PBE run on rhombohedral VMnO3 in R-3, no. 148 finished: crystal density = 4.95 g/cm^3, signed distance to the hull of all other phases (positive above) = 28 meV per atom, E_coh = 5.71 eV atom⁻¹, density of states at the Fermi energy = 0.48 per eV per atom
r2SCAN run on cubic Pb2Pt in Pa-3, no. 205 finished: crystal density = 13.01 g/cm^3, signed distance to the hull of all other phases (positive above) = 40 meV per atom, E_coh = 3.97 eV atom⁻¹, density of states at the Fermi energy = 0.47 per eV per atom
HSE06 run on rhombohedral ordered Sn0.25Si0.75 in R3m, no. 160, neutral Si-on-Sn antisite (Si_Sn), 28-atom cell finished: theoretical widest gap in the density of states around EF = 0.891 eV, theoretical energy of the lowest unoccupied state relative to the highest occupied state = 0.891 eV
r²SCAN+rVV10 run on tetragonal Rb2PoBr6 in I4/m, no. 87 finished: magnetization M = 0.00 Bohr magnetons per atom
HSE06 run on Tm2S3 in R-3c (remark: 4f levels left out) finished: theoretical energy gap = 3.48 eV [experimental value: Tm2S3 (cubic): band gap = 2.43 eV]
r²SCAN+rVV10, from the optical spectrum run on orthorhombic La2Li2Ge3 in Cmcm, no. 63, wavelength: 633, thickness: 10 finished: intraband plasma frequency = 1.73 eV
WC run on antifluorite Li2Se in Fm-3m, at 2 GPa finished: hole effective mass mh* harmonically averaged over directions = 0.549 m₀
r2SCAN run on Tc4RuB2 in C2/c finished: net transport spin polarization along the majority-spin direction = 0.0 %, minimum directional plasma frequency = 2.58 eV, ħω_p (largest principal component) = 3.50 eV, ρλ figure of merit = 13.4 10⁻¹⁶ Ω m², (ρλ)_min (best transport axis) = 10.4 10⁻¹⁶ Ω m², resistivity–mean free path product along the least favorable axis = 18.5 10⁻¹⁶ Ω m²
PBEsol run on fluorite-type niobium dihydride in Fm-3m, no. 225, +1.2% uniaxial strain along [001] finished: softest optical mode frequency at q = 0 (negative if unstable) = 1109 cm-1, ρph(300 K) in the ab plane = 11.95 μΩ·cm, phonon contribution to the c-axis resistivity at 300 K = 10.97 μΩ·cm, λ = 0.399, electron mean free path at 300 K = 7.418 nm
r2SCAN run on hexagonal Zn5Lu2K3Ge5 in P-6m2, no. 187 finished: crystal density = 5.34 g/cm^3, signed distance to the hull of all other phases (positive above) = 32 meV per atom, E_coh = 2.90 eV atom⁻¹, density of states at the Fermi energy = 0.18 per eV per atom
r²SCAN+rVV10 run on rhombohedral RuBaO5 in R32, no. 155, (01-12) surface finished: surface energy γ = 0.32 J/m2
rev-vdW-DF2 run on α-germanium selenide, two-dimensional crystal, 4 layers finished: energy of cleavage = 0.49 J/m2
r²SCAN+rVV10 run on tetragonal SrLiPo3 in P4/nmm, no. 129 finished: ΔHf = -0.96 eV atom⁻¹
MACE-MPA-0 (machine-learned potential) run on NaCl-type barium telluride, +2% biaxial strain in the (001) plane, other dimensions held finished: total energy per atom referenced to zero strain = 8.596 meV per atom, direction-averaged in-plane stress σip (positive for tension) = 1.471 GPa
r2SCAN run on rhombohedral GaNi2Mn2 in R-3m, no. 166 finished: bulk modulus B0 = 141 GPa
PBEsol+DMFT at 600 K with a fixed double counting run on rhombohedral Zn6Co11Lu2 in R-3m, no. 166, double counting: fixed, kelvin: 600 finished: relative DMFT spectral weight of the magnetic ions at the poorer gap edge (taken as 0 for no gap or a gap set by a wide band) = 0.0 %, mean persistent Co moment (DMFT) = 0.6 μB
the learned potential PET-MAD, at its own relaxed structure and not DFT's run on rhombohedral SnSr2Li7 in R3m, no. 160 finished: equilibrium volume predicted by a machine-learned interatomic potential = 27.34 Å3/atom, MLIP formation energy (MLIP-relaxed structures) = -0.158 eV atom⁻¹, ΔE_MLIP vs. competing phases (all phases MLIP-relaxed) = 72 meV per atom
r²SCAN+U run on Co2PdF6 in P42/mnm finished: crystal density = 5.00 g/cm^3, signed distance to the hull of all other phases (positive above) = 11 meV per atom
PBEsol run on Mn9Be5Si13 in I4mm finished: crystal density = 5.33 g/cm^3, density of states at the Fermi energy = 0.29 per eV per atom
PET-OMat-S (machine-learned potential) run on orthorhombic VMoTi2Si4 in Pmm2, no. 25 finished: softest optical mode frequency at q = 0 (negative if unstable) = 125.4 cm-1
r²SCAN, averaged at 300 K run on trigonal Zn2CaAsP in P3m1, no. 156 finished: ⟨mh*⟩ = 0.34 m₀
HSE06 run on LiN3 in R-3m finished: theoretical lowest direct bandgap = 5.55 eV
revPBE+SOC run on SrGa4 in I4/mmm finished: density of electronic states g(E) within roughly 0.2 eV on either side of the Fermi level = 0.223 states/eV per atom
PBE run on monoclinic HfAgRbTe3 in P21/m, no. 11 finished: average volume per atom = 33.5 Å3/atom [experimental value: volume = 31.51 Å³/atom (diffraction)]
r2SCAN run on Mg2PdPt4Zn3 in Pmmm finished: average volume per atom = 14.6 Å3/atom
HSE06 run on orthorhombic CuNa2CsO2 in Pnnm, no. 58 finished: theoretical lowest direct bandgap = 3.42 eV
PBEsol run on Nb4CN3 in P4/mmm finished: average volume per atom = 10.6 Å3/atom
r²SCANh run on cubic NbNSe in P213, no. 198 finished: average volume per atom = 15.2 Å3/atom
r2SCAN run on orthorhombic MoTaBa2O6 in Cmcm, no. 63 finished: theoretical lowest direct bandgap = 1.29 eV
r2SCAN run on orthorhombic InNi2Ho2 in Cmmm, no. 65, H interstitial defect (H_i) (remark: 4f moments left out) finished: binding energy (BE) of one additional H atom = 0.39 eV, partial atomic volume of a single added H atom = 3.0 Å³, total magnetic moment of the cell with one extra H atom relative to the pristine cell = 0.00 μB
MACE-MPA-0 (machine-learned potential) run on monoclinic B3Al3As3Bi2Sb in Cm, no. 8 finished: softest optical mode frequency at q = 0 (negative if unstable) = 70.56 cm-1
PBEsol+D3(BJ) run on cubic KF (potassium fluoride) in Fm-3m, no. 225, +2% biaxial strain in the (001) plane finished: average volume per atom = 18.5 Å3/atom [experimental value: unstrained KF (Fm-3m): volume = 19.11 Å³/atom (diffraction)]